When Mg5CdPt4Au2 in I4/mmm (at 15 GPa) is calculated with MACE-MPA-0 (machine-learned potential), the lowest optical phonon frequency at Γ (imaginary shown as negative) is 70.40 cm⁻¹. We ran r2SCAN on HfPdAl2 in #123 (on the lattice of HfPdGa2) and found that its lowest optical phonon frequency at Γ (imaginary shown as negative) is 113.3 cm⁻¹, its ρph(300 K) in the ab plane is 11.86 μΩ cm, its e-ph resistivity at room temperature (I ∥ c) is 13.68 μΩ cm, its electron-phonon coupling strength λ is 0.312 and its electron mean free path at room temperature is 10.39 nm. As measured, SiC (P63mc) has an electronic permittivity of 6.51 (in the basal plane, long-wavelength limit of Cauchy fit to measured indices) and a refractive index of 2.6686 (2H, at 500 nm). As measured, SiC (6-layer polytype, P63mc) has a size of the birefringence of 0.043 (at 589 nm, Thibault's sodium-light value). We ran PBEsol on 2H-SiC in P63mc (started as wurtzite) and found that its lowest optical phonon frequency at Γ (imaginary shown as negative) is 253.3 cm⁻¹, its mean high-frequency relative permittivity is 7.145, its n∞ (orientational average) is 2.673 and its optical birefringence (extraordinary minus ordinary) is 0.070. When InSe in #12 is calculated with vdW-DF2, the lowest optical phonon frequency at Γ (imaginary shown as negative) is 52.81 cm⁻¹.